tetragonal GaY<sub>2</sub>Si<sub>2</sub> in No. 127 by r²SCAN -> DOS(E<sub>F</sub>) 0.34 per eV per atom
Cu2PuI8 in C2/m by r2SCAN+U+rVV10 -> mean Bader charge on copper atoms 0.35 e, mean Bader charge on plutonium atoms 1.79 e, mean Bader charge on iodine atoms -0.31 e
As in Pm-3m by r²SCAN -> ε″ (interband, 3 eV) 2.9, ε″ (interband, 5 eV) 0.47
cubic Ir<sub>3</sub>RuSc<sub>4</sub> in No. 229 by r²SCAN -> bulk modulus B<sub>0</sub> 175 GPa
hexagonal ZnV<sub>4</sub>C<sub>2</sub>As in No. 187 by HSE -> bulk modulus B<sub>0</sub> 188 GPa
thenardite-type cadmium orthosilicate by r²SCAN -> formation energy from the elements -2.07 eV per atom
InGaS3 in Cmc21, -1.2% biaxial strain in the (010) plane by mTASK -> calculated lowest direct band-gap energy E<sub>dir</sub> 3.417 eV [experiment: unstrained InGaS3 (P61): band gap = 2.73 eV (imaging spectroscopic ellipsometry)]
monoclinic Co<sub>3</sub>NiPt<sub>2</sub> in No. 12 by PET-OMat-S (machine-learned potential) -> volume 12.7 Å3/atom
amorphous Ga<sub>0.08</sub>Se<sub>0.62</sub>S<sub>0.3</sub> by r2SCAN with HSE06's shift (remark: a learned potential made the glass; this method failed a lab check: Tauc gap, between like materials) -> calculated E<sub>g</sub> (Tauc) 1.494 eV
monoclinic Ba<sub>2</sub>SiTeSe<sub>3</sub> in No. 11 by HSE -> calculated lowest direct band-gap energy E<sub>dir</sub> 2.725 eV
Al5InAs6 in P-31m, -1% uniaxial strain along [1-100] by PET-OMat-S (machine-learned potential) -> lowest zone-center optical phonon frequency (negative if imaginary) 51.22 cm⁻¹
orthorhombic In<sub>11</sub>Ac<sub>3</sub> in No. 71 by r2SCAN+rVV10 -> theoretical density 8.20 g/cm³, energy relative to the most stable decomposition products 8 meV atom⁻¹, cohesive energy (E<sub>coh</sub>) 3.38 eV per atom, DOS at the Fermi level 0.31 per eV per atom
trigonal SnAl<sub>2</sub>Sr<sub>3</sub>O<sub>9</sub> in No. 164 by r²SCAN -> bulk modulus B<sub>0</sub> 164 GPa
hexagonal Ru<sub>2</sub>B<sub>3</sub> in No. 194, at T = 600 K by r²SCAN -> median phonon MFP for thermal transport 50 nm, median phonon group velocity (heat-carrying modes) 3.8 km s⁻¹, median τ of heat-carrying phonons 13 ps
Cs4Ag2AsP in Amm2 by r2SCAN+rVV10 -> hull distance 0.0 meV atom⁻¹, cohesive energy (E<sub>coh</sub>) 2.47 eV per atom, theoretical density 5.11 g/cm³
tetragonal Np<sub>3</sub>NaRb<sub>4</sub>O<sub>12</sub> in No. 139 by r2SCAN+U -> total magnetic moment per atom 0.00 μ_B/atom